| compound | symmetry | case | observed | method | result |
|---|---|---|---|---|---|
| Ca-Tl compound CaTl | R3̄m | - | - | PET-OMAD-S (machine-learned potential) | mean linear expansion coefficient α at 300 K 21.17 10⁻⁶/K; Grüneisen parameter at 300 K 1.522; CP(T = 300 K) 50.14 J/(mol K); third-law entropy at 298.15 K 96.68 J/(mol K) |
| erbium magnesium fluoride ErMgF₅ | Immm | - | - | PBEsol, harmonic | PBEsol first phonon gap edge ratio (upper/lower, 1 if gapless) 1; harmonic ZPVE at the GGA-PBEsol level 52.4 meV/atom; PBEsol vibrational entropy S_vib at 298 K 152.6 J/(mol K) |
| Ga3AlP4 | P-4m2 | - | - | DFT-PBEsol | lowest ω_opt(Γ) (< 0 if imaginary) 84.49 cm^-1; mean linear expansion coefficient α at 300 K 4.499 10⁻⁶/K; Grüneisen parameter at 300 K 0.649; CP(T = 300 K) 172.64 J/(mol K); third-law entropy at 298.15 K 199.92 J/(mol K) |
| NaLi₃S₂O₈ | P3̄ | - | - | a learned potential, harmonic, on a structure that the potential relaxed and DFT didn't | upper edge divided by lower edge of the lowest-frequency gap in the phonon spectrum computed with a machine-learning force field (1 without a gap) 1.19; zero-point energy from a machine-learned potential 90.1 meV/atom; MLIP vibrational entropy S_vib at 298 K 253 J/(mol K) |
| titanium platinum silicide TiPtSi | F4̄3m | - | - | DFT-PBEsol | lowest ω_opt(Γ) (< 0 if imaginary) 258.2 cm^-1; mean linear expansion coefficient α at 300 K 6.319 10⁻⁶/K; Grüneisen parameter at 300 K 1.543; CP(T = 300 K) 67.14 J/(mol K); third-law entropy at 298.15 K 78.30 J/(mol K) |
| scandium zirconium arsenide ScZr₃As₄ | P4/mmm | - | - | PBEsol, quasi-harmonic to first order, at constant pressure | PBEsol specific heat at constant pressure at 300 K 192.8 J/(mol K) |
| perovskite YScO₃ | - | - | - | r²SCAN, harmonic | r2SCAN first phonon gap ω_top/ω_bottom (no gap = 1) 1.05; DFT-r2SCAN zero point energy 63.2 meV/atom; r2SCAN vibrational entropy at 298 K 95.5 J/(mol K) |
| cesium cobalt oxide Cs₂CoO₃ | C2/m | - | - | PET-OMat, harmonic (on a structure that the potential relaxed and DFT didn't) | upper edge divided by lower edge of the lowest-frequency gap in the phonon spectrum computed with a machine-learning force field (1 without a gap) 1.21; zero-point energy from a machine-learned potential 39.8 meV/atom; MLIP vibrational entropy S_vib at 298 K 220.2 J/(mol K); harmonic vibrational heat capacity at T = 298 K using a machine-learning force field (MLFF) 131.4 J/(mol K) |
| CsI₂Br | Pnma | - | - | a learned potential, harmonic, on a structure that the potential relaxed and DFT didn't | upper edge divided by lower edge of the lowest-frequency gap in the phonon spectrum computed with a machine-learning force field (1 without a gap) 1.21; zero-point energy from a machine-learned potential 13.3 meV/atom; MLIP vibrational entropy S_vib at 298 K 222.0 J/(mol K) |
| Ca₂ScSbO₆ | R3 | - | - | r²SCAN, harmonic, at constant volume | r²SCAN-calculated harmonic lattice heat capacity Cv at 298 K 194 J/(mol K) |
| Ta-W compound TaW₂ | I4/mmm | - | - | PET-OMAD-S (machine-learned potential) | lowest ω_opt(Γ) (< 0 if imaginary) 153.8 cm^-1; mean linear expansion coefficient α at 300 K 5.294 10⁻⁶/K; Grüneisen parameter at 300 K 1.637; CP(T = 300 K) 72.12 J/(mol K); third-law entropy at 298.15 K 103.71 J/(mol K) |
| cubic TiC | - | P = 12 GPa | TiC (Fm-3m) at ambient pressure: heat capacity 8.08 cal/(mol K) (298.15 K, low-temperature calorimetry), standard entropy 24.74 J/(mol K) (298 K); TiC (face-centred cubic, Fm-3m) at ambient pressure: linear thermal expansion coefficient 7.74 10⁻⁶/K | DFT-PBEsol | mean linear expansion coefficient α at 300 K 4.314 10⁻⁶/K; Grüneisen parameter at 300 K 1.437; CP(T = 300 K) 32.66 J/(mol K); third-law entropy at 298.15 K 22.02 J/(mol K) |
| CsLi3Cd2Se4 | I-4m2 | - | - | PBEsol, harmonic, at constant volume | harmonic Cv(298 K) from PBEsol 233 J/(mol K) |
| B2 ScCu | - | - | - | DFT-PBEsol | mean linear expansion coefficient α at 300 K 13.14 10⁻⁶/K; Grüneisen parameter at 300 K 1.580; CP(T = 300 K) 49.54 J/(mol K); third-law entropy at 298.15 K 74.68 J/(mol K) |
| zirconium iridium bismuth antimonide Zr₂Ir₂BiSb | P3m1 | - | - | r²SCAN+D4, quasi-harmonic to first order, at constant pressure | r2SCAN isobaric heat capacity at 300 K 144.0 J/(mol K) |
| Ba2HfO4 | I4/mmm | - | - | PET-OMAD-S (machine-learned potential) | lowest ω_opt(Γ) (< 0 if imaginary) 90.00 cm^-1; mean linear expansion coefficient α at 300 K 9.394 10⁻⁶/K; Grüneisen parameter at 300 K 1.462; CP(T = 300 K) 153.58 J/(mol K); third-law entropy at 298.15 K 206.36 J/(mol K) |
| L10 PtZn | - | - | - | PET-OMAD-S (machine-learned potential) | lowest ω_opt(Γ) (< 0 if imaginary) 157.2 cm^-1; mean linear expansion coefficient α at 300 K 12.24 10⁻⁶/K; Grüneisen parameter at 300 K 2.399; CP(T = 300 K) 49.18 J/(mol K); third-law entropy at 298.15 K 75.62 J/(mol K) |
| rock-salt KBr | Fm-3m | - | linear thermal expansion coefficient 43 10⁻⁶/K (cubic, single crystal), Grüneisen parameter 1.49 (high-temperature limit, thermal expansion data), heat capacity 52.36 J/(mol K) (rocksalt), standard entropy 95.9 J/(mol K) (298.15 K, evaluated compilation) | DFT-PBEsol | mean linear expansion coefficient α at 300 K 40.22 10⁻⁶/K; Grüneisen parameter at 300 K 1.618; CP(T = 300 K) 51.92 J/(mol K); third-law entropy at 298.15 K 96.40 J/(mol K) |
| Ta | Im3̄m | - | linear thermal expansion coefficient 6.48 10⁻⁶/K (bcc, 293 K), Grüneisen parameter 1.64 (300 K, thermodynamic value), heat capacity 25.3 J/(mol K) (293 K), standard entropy 41.472 J/(mol K) (bcc, 298 K) | DFT-PBE | mean linear expansion coefficient α at 300 K 7.109 10⁻⁶/K; Grüneisen parameter at 300 K 1.827; CP(T = 300 K) 25.52 J/(mol K); third-law entropy at 298.15 K 41.97 J/(mol K) |
| potassium strontium thorium oxide K₂Sr₂ThO₅ | C2/m | - | - | r²SCAN, quasi-harmonic to first order, at constant pressure, with the electrons' part, if any | r2SCAN isobaric heat capacity at 300 K 227 J/(mol K) |
| hcp Ru | P63/mmc | - | linear thermal expansion coefficient 6.4 10⁻⁶/K (polycrystal, 298 K, CRC Handbook value), linear thermal expansion coefficient 6.7 10⁻⁶/K (hcp, in the basal plane, 300 K), linear thermal expansion coefficient 8.8 10⁻⁶/K (hexagonal, along c, 323 K), heat capacity 24.1 J/(mol K) (293 K) | DFT-PBEsol | lowest ω_opt(Γ) (< 0 if imaginary) 196.4 cm^-1; mean linear expansion coefficient α at 300 K 5.775 10⁻⁶/K; in-plane (⊥ c) coefficient of linear thermal expansion at 300 K 5.195 10⁻⁶/K; linear thermal expansivity along c at 300 K 6.935 10⁻⁶/K; Grüneisen parameter at 300 K 2.060; CP(T = 300 K) 23.78 J/(mol K) |
| Ni3MnO4 | Cmmm | - | - | harmonic phonons (r²SCAN+U, with PBEsol+U's Born charges) | r2SCAN+U top-to-bottom frequency ratio of the first phonon gap (1 if gapless) 1; zero-point energy (r2SCAN+U) 57.6 meV/atom; vibrational contribution to the entropy at T = 298 K from r2SCAN with a Hubbard U correction 156.8 J/(mol K); vibrational heat capacity Cv at 298 K from r2SCAN+U harmonic phonons 164.0 J/(mol K) |
| Mg₂PI | R3̄m | - | - | PET-OMAD-S (machine-learned potential) | lowest ω_opt(Γ) (< 0 if imaginary) 29.45 cm^-1; mean linear expansion coefficient α at 300 K 20.75 10⁻⁶/K; in-plane (⊥ c) coefficient of linear thermal expansion at 300 K 16.30 10⁻⁶/K; linear thermal expansivity along c at 300 K 29.65 10⁻⁶/K; Grüneisen parameter at 300 K 1.714; CP(T = 300 K) 95.64 J/(mol K) |
| scandium indium tin carbide Sc₆InSnC₂ | Fm3̄m | - | - | PET-OMAD-S (machine-learned potential) | mean linear expansion coefficient α at 300 K 7.642 10⁻⁶/K; Grüneisen parameter at 300 K 1.178; CP(T = 300 K) 217.5 J/(mol K); third-law entropy at 298.15 K 255.4 J/(mol K) |
| scandium copper sulfide ScCuS₂ | P3m1 | - | - | DFT-PBEsol | lowest ω_opt(Γ) (< 0 if imaginary) 108.6 cm^-1; mean linear expansion coefficient α at 300 K 11.44 10⁻⁶/K; in-plane (⊥ c) coefficient of linear thermal expansion at 300 K 9.937 10⁻⁶/K; linear thermal expansivity along c at 300 K 14.45 10⁻⁶/K; Grüneisen parameter at 300 K 1.552; CP(T = 300 K) 91.72 J/(mol K) |
| Na₃PO₄ | R3c | - | Na3PO4 (tetragonal, P-421c): heat capacity 153.47 J/(mol K) (298 K) | a learned potential, harmonic, at constant volume, on a structure that the potential relaxed and DFT didn't | harmonic vibrational heat capacity at T = 298 K using a machine-learning force field (MLFF) 146.4 J/(mol K) |
| rubidium chromium hafnium fluoride RbCrHfF₇ | Cm | element: Cr | - | PET-OMat, harmonic (on a structure that the potential relaxed and DFT didn't) | upper edge divided by lower edge of the lowest-frequency gap in the phonon spectrum computed with a machine-learning force field (1 without a gap) 1.04; zero-point energy from a machine-learned potential 44.2 meV/atom; MLIP vibrational entropy S_vib at 298 K 302 J/(mol K); harmonic vibrational heat capacity at T = 298 K using a machine-learning force field (MLFF) 217 J/(mol K); Cr phonon band center (MLIP) 211 cm^-1 |
| cesium platinum carbide Cs₂PtC₂ | P3̄m1 | - | - | DFT-PBEsol | third-law entropy at 298.15 K 201.15 J/(mol K) |
| Na5LuW4O16 | C2/m | temperature: 300 | Na5LuW4O16 (I41/a): volume 14.07 Å³/atom (300 K, diffraction) | PET-MAD, anharmonic (SCPH), at 300 K, on a structure that the potential relaxed and DFT didn't | mean atomic volume at 300 K by SCPH with a machine-learned force field (MLFF) 14.76 Å³ per atom; SCPH vibrational entropy S_vib at 300 K (MLIP) 614 J/(mol K) |
| strontium calcium sulfide SrCa₃S₄ | Pm3̄m | - | - | DFT-PBEsol | mean linear expansion coefficient α at 300 K 13.74 10⁻⁶/K; Grüneisen parameter at 300 K 1.492; CP(T = 300 K) 189.20 J/(mol K); third-law entropy at 298.15 K 238.32 J/(mol K) |
| Ba-Pt-In compound BaPtIn | P4/nmm | - | - | PET-MAD, harmonic (on a structure that the potential relaxed and DFT didn't) | upper edge divided by lower edge of the lowest-frequency gap in the phonon spectrum computed with a machine-learning force field (1 without a gap) 1; zero-point energy from a machine-learned potential 16.9 meV/atom; MLIP vibrational entropy S_vib at 298 K 144.6 J/(mol K); harmonic vibrational heat capacity at T = 298 K using a machine-learning force field (MLFF) 73.5 J/(mol K) |
| aluminum nitride AlN | - | P = 10 GPa | AlN (P63mc) at ambient pressure: standard entropy 20.17 J/(mol K) (298.15 K) | DFT-PBEsol | third-law entropy at 298.15 K 19.944 J/(mol K) |